Q: What does r²SCAN give for iridium platinum antimonide (IrPt2Sb6) [P-31m, no. 162]?
A: The interband part of Im ε(ω) at a photon energy of 0.5 eV is 25, the interband part of Im ε(ω) at a photon energy of 0.75 eV is 19, the interband part of Im ε(ω) at a photon energy of 1 eV is 10, the interband part of Im ε(ω) at a photon energy of 1.25 eV is 15, the interband part of Im ε(ω) at a photon energy of 1.5 eV is 19 and the interband part of Im ε(ω) at a photon energy of 2 eV is 32.

Task: estimate the r²SCAN result for BaY5Zn6 [Cmmm].
Answer: interband part of Im ε(ω) at a photon energy of 3 eV 13 and interband part of Im ε(ω) at a photon energy of 5 eV 4.6

Task: estimate the r2SCAN shifted to the HSE06 gap result for Al4(PO4)3(OH)3 [C2/c, no. 15].
Answer: long-wavelength refractive index 1.60, high-frequency dielectric constant 2.56, refractive index at 589 nm 1.61, long-wavelength birefringence 0.021, birefringence at 589 nm 0.021 and Abbe no. 97
When it is measured, the refractive index is 1.639 (trolleite, at 589 nm, middle principal value).

Task: estimate the r²SCAN result for PuZnPN [R-3m, no. 166].
Answer: bare Drude plasma energy 1.44 eV, smallest eigenvalue of the unscreened plasma frequency tensor 0.98 eV, position of the lowest plasmon resonance 16.37 eV, solar absorptivity of the opaque material 63 %, luminous transmittance of a 10 nm thick film 52 % and spectral extent of optical hyperbolicity 0.00 eV

Task: estimate the vdW-DF3-opt2 result for Co2Si [Pnma].
Answer: formation energy from the elements -0.45 eV atom⁻¹
In the lab, it shows a formation enthalpy of -117.2 kJ/mol (298 K).

Task: estimate the r²SCAN result for magnesium manganese sulfide (MgMn5S8) [I-4m2, no. 119].
Answer: average Bader charge of Mg 1.67 e, average Bader charge of Mn 1.34 e and average Bader charge of S -1.04 e

Q: What does LDA give for the (0001) surface plane of Co-Pt-Al compound CoPt2Al4 [R-3m, no. 166] (20.3 Å thick film) (remark: doubtful)?
A: The WF is 4.35 eV.

Q: What does r2SCAN+SOC give for beryllium copper aluminum telluride (Be2CuAlTe4) [I-42m, no. 121] (at 3 GPa)?
A: The volume per atom is 23.9 A^3/atom.

Q: What does r2SCAN + spin-orbit coupling give for YCo12B6 [R-3m]?
A: The magnetic polarization J (spin only) is 0.61 T.
As measured, it has a saturation moment per atom of 0.342 μB (SrNi12B6 type, 4.2 K).

Task: estimate the r²SCAN result for TiVCAs [P63mc, no. 186].
Answer: C11 339 GPa, C12 112 GPa, C13 129 GPa, C33 356 GPa and C44 175 GPa

Q: What does GGA-PBEsol give for ErAl2 (erbium dialuminide) [Fd-3m, no. 227]?
A: The net spin moment is 0.83 μB per atom.
When ErAl2 (Fd-3m) is measured, the net moment is 2.57 μB/atom (in a field of 7 T along [111], at 2 K, by dc magnetometry, on a single crystal).

Task: estimate the r2SCAN+rVV10 result for C4H6PtS6 [P21/c, no. 14].
Answer: formation energy from the elements -0.09 eV atom⁻¹